First-principles data

compound  space group  case  theory  remark  result  measured
K2V3O8  P4bm  -  r2SCAN+rVV10  -  modulus of rigidity 23 GPa; Young's modulus 58 GPa  -
cubic BAs  -  -  r²SCAN  -  harmonic mean of the directional hole effective masses 0.219 m0  -
V(OH)Br  No. 109  -  PBE, unrelaxed  -  avg. AM spin splitting (DFT-PBE) 0.031 eV; maximal altermagnetic spin-splitting energy at the GGA-PBE level 0.19 eV; max. site magmom (PBE) 2.19 Bohr magnetons  -
GaSb  -  -1% uniaxial strain along [001]  GGA-PBEsol  -  polycrystalline shear modulus in the Voigt-Reuss-Hill approximation 31.07 GPa; isotropic Young's modulus in the Voigt–Reuss–Hill (VRH) scheme 77.86 GPa; strain energy 0.517 meV/atom; ν (Hill average) 0.253; polycrystalline longitudinal sound velocity 4.096 km s⁻¹; shear sound speed (polycrystalline) 2.356 km s⁻¹  unstrained GaSb (F-43m): shear modulus 34 GPa (polycrystal, 298 K), Poisson's ratio 0.248 (isotropic average of measured elastic constants), longitudinal speed of sound 4.3 km/s, transverse speed of sound 2.52 km/s; unstrained GaSb (zincblende, F-43m): Young's modulus 88 GPa (isotropic polycrystal average)
CaHgO2  No. 166  temperature: 300, bands: hse06, carriers: holes, doping: 19  AMSET (r2SCAN's bands fitted to HSE06's, with spin-orbit coupling)  -  AMSET-calculated hole mobility μh at room temperature 17 cm²/(V s); AMSET hole mobility along the second-best axis at room temperature 11 cm²/(V s); relative contribution of polar optical phonons to hole scattering in the pure crystal at room temperature 95 %; polar optical phonon scattering rate of holes in the pure crystal at room temperature 68.0 per ps; hole mobility at p = 10¹⁹ cm⁻³ and 300 K (AMSET) 13 cm²/(V s); electrical conductivity σ computed with AMSET for 10¹⁹ cm⁻³ hole doping at room temperature 21 S/cm  -
ThPtAsN  No. 129  -  r²SCAN  -  theoretical density 11.61 g/cm³; energy above the convex hull of competing phases 8 meV/atom; atomization energy per atom 6.10 eV atom⁻¹; DOS at EF 0.38 per eV per atom  -
MgMoAl4  No. 216  -  r²SCAN  -  theoretical density 3.99 g/cm³; energy above the convex hull of competing phases 159 meV/atom; atomization energy per atom 3.71 eV atom⁻¹; DOS at EF 0.04 per eV per atom  -
NiMn12Cl20F6  No. 147  -  r2SCAN+U  -  maximum atomic magnetic moment μ_max 4.26 Bohr magnetons; magnetization 0.79 T; FM stabilisation energy against the most favourable competing order -9.4 meV per magnetic atom  -
Na2SiS3  No. 36  -  HSE06  -  calculated Eg (direct) 4.30 eV  -
BiCuIn2Te2  No. 119  -  HSE06  -  volume 33.1 Å^3/atom  -
SnSi2C3  No. 156  Al-on-Sn substitution (AlSn), 1 in 4  GGA-PBE  -  length of lattice vector a 3.220 Å; lattice parameter c 8.036 Å; ⟨dNN⟩ (dopant site, 4-fold coordination) 1.993 Å; change in cell volume per atom -3.125 %  -
CsSnI3  No. 62  -  r2SCAN+rVV10  -  volume 45.5 Å^3/atom  volume 43.59 Å³/atom (300 K, diffraction)
Ca2YbIn2H2  I4/mmm  -  GGA-PBEsol  -  Hubbard-I f-to-conduction-band excitation energy 0.4 eV  -
Cs2ScInF6  No. 225  -  r²SCAN  -  theoretical density 4.43 g/cm³; atomization energy per atom 4.60 eV atom⁻¹  -
KYO2  No. 166  -  WC  -  harmonic mean of the directional hole effective masses 1.038 m0  -
FeO2  No. 46  -  r²SCAN  -  maximum atomic magnetic moment μ_max 2.74 Bohr magnetons; magnetization 0.00 T; FM stabilisation energy against the most favourable competing order -157 meV per magnetic atom  -
UO2(SO4)  No. 220  -  r²SCAN  -  volume 15.3 Å^3/atom  UO2(SO4) (P21/c): volume 15.08 Å³/atom (diffraction)
rock-salt LuS  Fm-3m  -  GGA-PBEsol  -  electron mean free path λ (300 K) 4.494 nm  -
WSe2  -  atomically thin sheet, two layers, parallel, Se over W  rev-vdW-DF2  -  calculated minimum direct band gap 1.562 eV  -
CdCS3  No. 167  -  r²SCAN  -  formation energy per atom -0.09 eV atom⁻¹  -
K2PtI6  No. 87  start: r²SCAN  G0W0@r2SCAN  -  minimum direct band gap Eg (G0W0 on r2SCAN) 2.06 eV; Eg,dir − Eg (G0W0 on r2SCAN) 0.11 eV  K2PtI6 (P4/mnc): optical gap 1.36 eV (powder)
Hf2GaSb3  P-4m2  -  r²SCAN  -  magnetization M 0.00 μ_B/atom  -
TaWTe4  No. 187  -  rev-vdW-DF2  doubtful: the average over energy may be far from the value at the Fermi level itself, and can even change the other way  density of states N(E) averaged over approximately EF ± 0.4 eV 0.438 states/eV per atom  -
3C-SiC  F-43m  -  r²SCAN  -  calculated minimum direct band gap 5.073 eV  smallest direct gap 5.8 eV (3C, X5v-X1c critical point transition, assigned with band calculation, reflectivity)
Mn2SeS  R-3m  -  r2SCAN, averaged at 300 K  -  mean hole effective mass mh* 0.40 m0  -
SrAcO2I  No. 63  -  HSE06  -  formation energy per atom -2.90 eV atom⁻¹  -
LiOH·3H2O  No. 9  -  r2SCAN+D4  -  theoretical density 1.33 g/cm³; energy above the convex hull of competing phases 18 meV/atom  -
Ru3Ga  I4/mmm  (100) surface, 3.7 Å film  GGA-PBEsol  -  calculated electronic band gap 0.00 eV  -
BaBe2(PO4)2  No. 147  -  r²SCAN  -  optical permittivity ε_opt 2.55; lowest zone-centre optical mode frequency 55 cm^-1; highest zone-centre phonon wavenumber with the longitudinal-optical (LO) correction 1389 cm^-1  -
TaBr5  No. 12  -  r2SCAN+rVV10  -  theoretical density 5.15 g/cm³; energy above the convex hull of competing phases 6 meV/atom; atomization energy per atom 3.67 eV atom⁻¹  TaBr5 (orthorhombic): density 5.05 g/cm³ (X-ray density from lattice parameters, X-ray powder diffraction)
AcMgAgP2  P3m1  -  HSE06  -  calculated Eg (direct) 1.99 eV  -
AsAlNSb  No. 160  on the lattice of InAlNSb  r²SCAN  -  calculated electronic band gap 0.00 eV  -